DFT results

When a substitutional Cl impurity at the O site (Cl_O) in tetragonal ordered Zr0.75Ti0.25O2 (space group I-42m) (site 8i at 0.22 0.22 0.41) is calculated with r2SCAN with HSE06 band edges (remark: further charges may be stable), the zero-phonon line energy E_ZPL for capture of a hole by the defect with charge 0 is 4.30 eV. We ran r2SCAN with HSE06's shift on Ge–Te–Se glass (35 at.% Ge, 35 at.% Te and 30 at.% Se) (remark: a learned potential made the glass) and found that its n(1550 nm) is 3.463. When trigonal Ga2V3S6 (space group P-3m1) is calculated with DFT-r2SCAN, the crystal density is 3.88 g/cm³, the decomposition energy ΔE_d (compound minus competing phases) is 11 meV/atom and the atomisation energy per atom is 4.50 eV/atom. When tetragonal Rb4TlF5 (space group I4) is calculated with DFT-r2SCAN, the electron eff. mass (ab plane) is 1.1 m₀ and the electron effective mass along c is 1.2 m₀. We ran DFT-r2SCAN on tetragonal LaAuAl3 (space group I4mm) and found that its Re ε_r at 633 nm wavelength is -3.8 and its imaginary relative permittivity (2nk) at 633 nm is 25. We ran DFT-HSE06 on monoclinic ordered Cs1.5Rb0.5AgBi (space group Pm) and found that its cell parameter a is 7.122 Å, its lattice parameter b is 6.945 Å, its lattice constant c is 7.460 Å, its crystal density is 5.257 g/cm³, its mean nearest-neighbour distance is 3.364 Å and its angle between the a and c axes of the conventional cell is 106.9 degrees. When orthorhombic ordered Ga0.4Al0.6P0.6As0.4 (space group Imm2) is calculated with GFN1-xTB (tight binding), the bulk elastic modulus is 67 GPa. When rhombohedral Rh2ZnB (space group R3m) is calculated with DFT-r2SCAN, the plasma frequency ω_p is 6.00 eV, the Fermi-surface rms average of v_F is 6.08 ×10⁵ m/s, the ρλ is 8.71 ×10⁻¹⁶ Ω m², the lowest free-carrier plasma energy is 5.96 eV, the maximum Drude plasma frequency is 6.02 eV and the resistivity–mean free path product along the best axis is 7.84 ×10⁻¹⁶ Ω m². We ran DFT-r2SCAN on monoclinic Sr2Y3Sn4 (space group P21/c) and found that its PDOS(E_F) of strontium 4d orbitals per eV per atom of Sr is 0.16, its PDOS(E_F) of yttrium 4d orbitals per eV per atom of Y is 0.41, its PDOS(E_F) of tin 5s orbitals per eV per atom of Sn is 0.008 and its PDOS(E_F) of tin 5p orbitals per eV per atom of Sn is 0.12. When lanthanum hafnium aluminum oxide glass (Hf/(La+Hf+Al) = 0.3, Al/(La+Hf+Al) = 0.23) is calculated with r2SCAN+rVV10 (remark: a learned potential made the glass), the mass per unit volume is 6.654 g/cm³, the tensile modulus is 99.9 GPa, the mean coordination of the cations is 6.17, the bond length averaged over all bonds is 2.266 Å and the formation energy per atom (E_form) is -3.65 eV/atom. When hexagonal LaYPt4In2 (space group P-6m2) is calculated with DFT-r2SCAN, the imaginary dielectric function ε_2 (interband only) at 0.5 eV is 90, the imaginary dielectric function ε_2 (interband only) at 0.75 eV is 49, the imaginary dielectric function ε_2 (interband only) at 1 eV is 31, the imaginary dielectric function ε_2 (interband only) at 1.25 eV is 24, the imaginary dielectric function ε_2 (interband only) at 1.5 eV is 17 and the imaginary dielectric function ε_2 (interband only) at 2 eV is 10. In experiments on NaFeTi3O8 (freudenbergite, C2/m), the density is 3.97 g/cm³ (calculated from X-ray cell). When monoclinic NaFeTi3O8 (space group Cm) is calculated with DFT-HSE06, the computed minimum direct energy gap is 3.96 eV, the crystal density is 4.04 g/cm³ and the decomposition energy ΔE_d (compound minus competing phases) is 5 meV/atom. We ran r2SCAN+rVV10 on Cs2SrPbCl6 (space group Fm-3m) and found that its occupied Cl 3p band center relative to the valence band maximum is -1.71 eV. We ran DFT-r2SCAN on monoclinic Na2CaNpO4 (space group P2/m) and found that its hole effective mass along b is 2.4 m₀ and its effective hole mass along the crystallographic c axis is 27 m₀. As measured, Lu2Si2O7 (C2/m) has a Young's modulus of 178 GPa. As measured, Lu2Si2O7 (thortveitite type, monoclinic, C2/m) has a density of 6.23 g/cm³. When Lu2Si2O7 (space group P43212) is calculated with DFT-r2SCAN, the shear modulus is 82.0 GPa, the tensile modulus is 212 GPa, the Poisson's ratio is 0.29, the crystal density is 6.70 g/cm³, the bulk modulus under hydrostatic loading is 171 GPa and the Ranganathan–Ostoja-Starzewski anisotropy index is 0.53. When CsCl-type LaTl (space group Pm-3m) is calculated with DFT-r2SCAN, the La RMS displacement per axis at 298 K is 0.138 Å and the Tl RMS displacement per axis at 298 K is 0.157 Å. When rhombohedral InSnSbSe (space group R3m) is calculated with r2SCAN + SOC (remark: The undoped crystal's own electrons and holes change the coefficient by 10 μV/K or more up to 10²⁰ per cm³ at 300 K, up to 10²⁰ at 600 K and up to 10²¹ at 900 K, and the second set's often at heavier doping and lower temperature too. Those values hang on the overlap, and on giving electrons and holes the same relaxation time. r2SCAN can close a real gap. HSE06 gives these bands no gap), the S (undoped, 300 K) is 23 μV K⁻¹, the S (undoped, 600 K) is 26 μV K⁻¹ and the S (undoped, 900 K) is 23 μV K⁻¹. We ran DFT-HSE06 on a substitutional Cl impurity at the S site (Cl_S) in enargite-type copper thiophosphate (site 4b at 0.24 0.67 0.62) (remark: further charges may be stable) and found that its trap level E_t − E_v (0/-) is 0.92 eV and its trap depth E_c − E_t (0/-) is 1.32 eV. When CaRh3SiGe (space group P-6m2) is calculated with PBEsol+DMFT, the max. long-lived d moment (PM state) is 0.031 μ_B, the maximum instantaneous local moment of a d shell is 1.116 μ_B and the mass enhancement m*/m is 1.067. When WMoSe4 (space group P-6m2) is calculated with r2SCAN+rVV10, the ratio of bulk to shear moduli (K/G) is 1.40, the longitudinal wave speed c_L is 3.53 km/s, the transverse wave speed c_T is 2.13 km/s, the average speed of sound is 2.36 km/s, the θ_Debye is 256 K and the minimal lattice thermal conductivity (k_min) is 0.58 W m-1 K-1. When tetragonal MgTi2Rh3 (space group P4/mmm) is calculated with PET-OMat-S (machine-learned potential), the bulk elastic modulus is 140 GPa. Experimentally, CrVO4 (Cmcm) has a bulk modulus of 63 GPa (CrVO4-type). We ran r2SCAN+U on chromium vanadate-III and found that its bulk elastic modulus is 109 GPa. When orthorhombic Ag5SbS4 (space group Cmc21) is calculated with DFT-r2SCAN, the 4d orbital population per Ag atom (occupied states) is 9.8, the occupied Ag 4d band center relative to the valence band maximum is -3.62 eV, the 5s orbital population per Sb atom (occupied states) is 1.8, the occupied Sb 5s band center relative to the valence band maximum is -8.95 eV, the 5p orbital population per Sb atom (occupied states) is 2.5 and the 3p orbital population per S atom (occupied states) is 4.8. We ran DFT-HSE06 on an interstitial C atom (C_i) in InGaZnO glass (atomic ratio In:Ga:Zn:O = 14.3:14.3:14.3:57.1) (mean over sites) (remark: this method missed its lab check; a learned potential made the glass; only 2 of 6 sites gave a value) and found that its E_vert(0→+1) referenced to the valence band maximum is 1.11 eV, its E_c − E_vert(0→+1) is 1.62 eV, its E_vert(-1→0) referenced to the valence band maximum is 1.53 eV and its E_c − E_vert(-1→0) is 1.13 eV. We ran DFT-r2SCAN on orthorhombic Sr2Sb2O5 (space group Pnma) (at 300 K) and found that its a-axis lattice thermal conductivity of a single 100 nm grain is 1.0 W m-1 K-1, its b-axis lattice thermal conductivity of a single 100 nm grain is 2.6 W m-1 K-1 and its lattice thermal conductivity κ_L of an individual 100 nm crystallite along the c axis is 2.3 W m-1 K-1. When LaWO4Cl (space group Pnma) is calculated with DFT-r2SCAN, the effective mass of electrons is 1.80 m₀. When monoclinic ordered In0.75Ga0.25S (space group Pm) is calculated with r2SCAN+rVV10, the V/N is 22.9 Å3/atom. We ran DFT-r2SCAN on InAsO3 (space group R3m) and found that its 11 component of the elastic stiffness tensor in Voigt notation is 169 GPa, its 12 component of the elastic stiffness tensor in Voigt notation is 112 GPa, its 13 component of the elastic stiffness tensor in Voigt notation is 52.7 GPa, its 33 component of the elastic stiffness tensor in Voigt notation is 95.1 GPa, its 44 component of the elastic stiffness tensor in Voigt notation is 17.1 GPa and its 14 component of the elastic stiffness tensor in Voigt notation is 0.9 GPa. When a substitutional Al impurity at the Mg site (Al_Mg) in monoclinic Mg2TaN3 (space group C2/m) (site 2d at 0 0.5 0.5) is calculated with DFT-HSE06, the trap level E_t − E_v (+/0) is 2.13 eV and the trap depth E_c − E_t (+/0) is 0.00 eV. In the lab, Mg2B2O5 (P-1) shows a density of 2.92 g/cm³ (triclinic). We ran DFT-HSE06 on triclinic magnesium pyroborate and found that its computed minimum direct energy gap is 7.24 eV, its crystal density is 2.91 g/cm³ and its decomposition energy ΔE_d (compound minus competing phases) is -11 meV/atom. When orthorhombic La2HfO5 (space group Pnma) (ion: O, by: vacancy, directions: 1) is calculated with a learned potential (on structures that it relaxed and DFT didn't), the activation energy for oxygen migration by the vacancy mechanism along the most favourable path, from a machine-learned interatomic potential is 1.07 eV. When Cs2RbAgCl5 (space group Cmc21) is calculated with r2SCAN+rVV10, the formation energy from the elements is -1.75 eV/atom.